Computed values

DFT-r2SCAN gives TaVIr2 (P4/mmm) an electric field gradient Vzz at V of -1.01 ×10²¹ V/m² and an EFG asymmetry parameter η at the V site of 0.07.
r²SCAN+U gives Mg2SiO4 (Fd-3m) (remark: without LO-TO splitting) a highest phonon wavenumber at q = 0 (without LO–TO splitting) of 833 cm-1. Measurements on it find a highest zone-centre phonon of 837 cm⁻¹ (spinel, powder, micro-Raman).
MACE-MPA-0 (machine-learned potential) predicts that Au2SbTe (P-6m2) has a bulk elastic modulus of 89 GPa.
LAK predicts that the ordered Zr0.5Ti0.5O2(010) surface (P2/c) (film thickness 15.4 Å) has a surface ionization energy of 8.41 eV.
DFT-r2SCAN predicts that lanthanum pyrosilicate (La2Si2O7) (P1) (at a temperature of 600 K) has a frequency below which phonons contribute 50% of κL of 56 cm-1 and a frequency below which phonons contribute 90% of κL of 356 cm-1.
DFT-r2SCAN gives YRh2Sn (P4/mmm) a reflectivity (450 nm) of 42 %, a reflectivity (550 nm) of 56 %, a reflectivity (633 nm) of 55 % and a reflectivity (650 nm) of 54 %.
r²SCAN+rVV10 gives Rb2BaPbBr6 (P21/c) an electric field gradient Vzz at Rb of -2.13 ×10²¹ V/m², an EFG asymmetry parameter η at the Rb site of 0.60, an absolute value of eQV_zz/h at the rubidium nucleus of 6.88 MHz, a highest ν_NQR(Rb) of 3.64 MHz, an electric field gradient Vzz at Ba of 1.55 ×10²¹ V/m² and an EFG asymmetry parameter η at the Ba site of 0.63.
DFT-r2SCAN predicts that DyMoC2 (Pnma) has a C44 of 121 GPa, a C55 of 135 GPa and a C66 of 123 GPa.
DFT-r2SCAN predicts that Mn2Rh (Cmcm) has an electric field gradient Vzz at Rh of 1.95 ×10²¹ V/m² and an EFG asymmetry parameter η at the Rh site of 0.33.
DFT-r2SCAN predicts that AuZn3Ga (P21) has an unscreened plasma energy of the conduction electrons of 6.79 eV, a minimum principal-axis bare plasma energy ħω_p,min of 6.07 eV, a lowest plasmon energy of 13.13 eV, a plasmonic figure of merit −ε′/ε″ at 633 nm of 0.66, a total solar absorptance of an opaque surface of 23 % and a fraction of daylight transmitted by a 10-nm-thick film of 12 %.
MACE-MPA-0 (machine-learned potential) gives carborundum (SiC) (Ama2) a volume of 11.0 Å³ per atom. Measurements on SiC (R3m) find a volume of 10.33 Å³/atom (diffraction).
DFT-r2SCAN gives YCo3H2 (R-3m) an Y 4d partial density of states at the Fermi level per eV per Y atom of 0.23, a Co 3d partial density of states at the Fermi level per eV per Co atom of 0.35 and a H 1s partial density of states at the Fermi level per eV per H atom of 0.012.
r²SCAN with HSE06 band edges gives Ni in contact with amorphous SiO2 (remark: a learned potential made the glass; doubtful) a φBp of 4.70 eV.
DFT-r2SCAN gives Sr2Pb2GdCu3O8 (P4/mmm) an energy above the ground-state hull of 11 meV per atom, an E_coh per atom of 4.88 eV atom⁻¹, a D_calc of 7.69 g/cm³ and an energy of formation including the spin-orbit interaction of -1.863 eV atom⁻¹.
HSE06 + spin-orbit coupling gives positive charge carriers (holes) in BeCdSn2P4 (I-4) a (S²σ/τ)_max at T = 300 K subject to abs(S) ≥ 100 μV/K of 9.0 ×10¹⁰ W/(m K² s) and a (S²σ/τ)_max at T = 600 K subject to abs(S) ≥ 100 μV/K of 37 ×10¹⁰ W/(m K² s).
DFT-r2SCAN gives the AgAsSeS(001) surface (Pm) (terminated by Se over As) a vacuum work function of 5.34 eV.
HSE06+D3 predicts that trimagnesium diantimonide (Mg3Sb2) (P-3m1) has an E_form of -0.48 eV atom⁻¹. In experiments on it, the formation enthalpy is -68 kcal/mol.
WC gives FeGa (Pm-3m) a volume of 11.9 Å³ per atom. When FeGa (R-3m) is measured, the volume is 13.33 Å³/atom (diffraction).
r²SCAN+rVV10 predicts that NaLuO2 (P63/mmc) (-2% axial strain in the [1-100] direction) has a strain energy of 3.942 meV per atom and a stress along the uniaxial loading direction (positive for tension) of -4.833 GPa.
r²SCAN+rVV10 predicts that neutral Va(Se) in ordered Hg0.25Zn0.75Se (Pmn21) (4b site (0.24, 0.66, 0.36), under Se-rich conditions) has an E_f of 2.39 eV.
DFT-r2SCAN gives the CaZrRuO6(0001) surface (P-31c) (terminated by Ca over 3 O and, on the other side, terminated by 3 O over ZrRu) an average surface formation energy of 0.68 J m⁻² and a mean tensile surface stress averaged over in-plane directions of -2.0 N/m.
r²SCAN with HSE06 band edges gives Si(As) in zircon-type holmium(III) arsenate (remark: further charges may be stable) a number of unpaired electrons (q = 0) of 1 and a number of unpaired electrons (q = -1) of 0.00.
DFT-r2SCAN predicts that α-lithium aluminium oxide has an average phonon frequency of the Li atoms of 377 cm-1, an average phonon frequency of the Al atoms of 445 cm-1 and an average phonon frequency of the O atoms of 507 cm-1.
r²SCAN+D3(BJ) gives ordered Ta0.5Nb0.5PtS3Se (Cm) (remark: without LO-TO splitting) a highest phonon wavenumber at q = 0 (without LO–TO splitting) of 415 cm-1.
r²SCAN+U predicts that Na2CaPuF8 (I-4m2) has a volume of 13.4 Å³ per atom.
DFT-r2SCAN predicts that SnRuS (P21/c) has a G of 52.9 GPa, a tensile modulus of 139 GPa, a Poisson's ratio of 0.31, a D_calc of 7.38 g/cm³, a bulk modulus −V(∂P/∂V) of 122 GPa and an AU of 0.56.
DFT-HSE06 gives Va(O) in LiNbO3-type zinc metagermanate (R3c) (remark: further charges may be stable) a transition level (2+/0) above Ev of 2.75 eV and a transition level (2+/0) below Ec of 0.93 eV.
DFT-r2SCAN predicts that TiTa3S6 (P6322) has a magnetisation μ0M of 0.066 T and a spin polarisation at the Fermi level of 81 %.
DFT-PBEsol gives TiMo2Ni9 (Fmmm) a lowest optical-branch frequency at the BZ center (negative for an imaginary mode) of 97.80 cm-1.
r²SCAN+rVV10 predicts that CuAu-I-type GaSb0.5As0.5 has a sum of the elastic compliance constants s11 and s12 at 0 K of 9.49 1/TPa, an elastic compliance S13 at 0 K of -4.16 1/TPa and an elastic compliance S33 at 0 K of 13.6 1/TPa.
LDA+U predicts that cuprous hexafluoroantimonate (CuSbF6) (R-3) (remark: doubtful: it includes the strain energy of another functional's geometry) has an energy difference ΔE with respect to the P3m1 phase of -111.6 meV per atom.
r²SCAN+rVV10 predicts that PdC4N2H6Br2 (P21/c) has a splitting of the top two valence bands of 0.00 eV.